DFT results

We ran hybrid DFT (HSE06) on C13H11Cl2CuN3OS (space group P-1) and found that its computed min. direct gap is 2.27 eV.
We ran hybrid DFT (HSE06) on MnSe2Zn (space group #156) and found that its computed min. direct gap is 2.57 eV.
When F6PbU (space group #225) is calculated with hybrid DFT (HSE06), the computed min. direct gap is 3.61 eV and the computed SOC-corrected band gap is 3.22 eV.
We ran DFT (r2SCAN) on Ge3La6S14 (space group #143) and found that its computed min. direct gap is 1.70 eV.
We ran DFT (r2SCAN) on Fe2SeS3 (space group Pm) and found that its computed min. direct gap is 1.46 eV.
We ran r²SCAN+rVV10 on Cl5NaRb2Zn (space group #36) and found that its computed min. direct gap is 3.77 eV.
When O2Rb2Sn (space group #19) is calculated with hybrid DFT (HSE06), the computed min. direct gap is 3.02 eV.
We ran GW (G0W0 from r²SCAN) on pyrochlore O7Ti2Y2 and found that its computed min. direct gap is 4.84 eV, its QP weight at the VBM is 0.74, its quasiparticle renormalization factor Z at the CBM is 0.74, its computed SOC-corrected band gap is 4.81 eV and its computed direct gap Eg,dir with spin-orbit coupling included is 4.83 eV.
When CrCs2NaO4 (space group #4) is calculated with hybrid DFT (HSE06), the computed min. direct gap is 2.51 eV.
When Ba3SiTe5 (space group #62) is calculated with hybrid DFT (HSE06), the computed min. direct gap is 1.89 eV.
We ran hybrid DFT (HSE06) on C7H9AgF4O4S2 (space group #2) and found that its computed min. direct gap is 4.33 eV and its computed SOC-corrected band gap is 4.27 eV.
When C9H10HoN3O9 (space group #2) is calculated with r²SCAN+rVV10 (remark: 4f levels left out), the computed min. direct gap is 3.49 eV.
When O8P2SrZr (space group #12) is calculated with hybrid DFT (HSE06), the computed min. direct gap is 5.91 eV and the computed SOC-corrected band gap is 5.91 eV.
When Al2Co4CuGe3Nb5 (space group #119) is calculated with hybrid DFT (HSE06), the computed min. direct gap is 0.31 eV.
When Zr3Ni4Sb2As2 (space group I-42m) is calculated with DFT (r2SCAN), the computed min. direct gap is 1.05 eV and the computed SOC-corrected band gap is 0.59 eV.
As measured, Sb2Se3 (Pnma) has a smallest direct gap of 1.17 eV (orthorhombic, 298 K). When orthorhombic Sb2Se3 is calculated with hybrid DFT (HSE06), the computed min. direct gap is 1.44 eV.
We ran hybrid DFT (HSE06) on Ba2MnO6Ru (space group #12) and found that its computed min. direct gap is 1.46 eV.
We ran hybrid DFT (HSE06) on cubic perovskite BaH3Li and found that its computed min. direct gap is 3.65 eV and its computed SOC-corrected band gap is 3.26 eV.
When BaCuF8Hg2 (space group #2) is calculated with hybrid DFT (HSE06), the computed min. direct gap is 3.79 eV and the computed SOC-corrected band gap is 3.71 eV.
We ran hybrid DFT (HSE06) on Cm2Zr2O7 (space group #227) and found that its computed min. direct gap is 4.23 eV and its computed SOC-corrected band gap is 3.68 eV.
When C9H12BrNO3S (space group #2) is calculated with hybrid DFT (HSE06), the computed min. direct gap is 5.97 eV and the computed SOC-corrected band gap is 5.85 eV.
Experiment gives BP (F-43m) a smallest direct gap of 4.25 eV (film, photo- and electroreflectance). When wurtzite BP is calculated with GW (G0W0 from r²SCAN), the computed min. direct gap is 3.80 eV, the QP weight at the VBM is 0.80 and the quasiparticle renormalization factor Z at the CBM is 0.82.
When BiCuIO6 (space group #15) is calculated with hybrid DFT (HSE06), the computed min. direct gap is 3.18 eV and the computed SOC-corrected band gap is 2.89 eV.
In the lab, O3Sb2 (Pccn) shows an optical gap of 3.3 eV (orthorhombic). When O3Sb2 (space group #56) is calculated with r²SCAN+U+rVV10, the computed min. direct gap is 2.30 eV.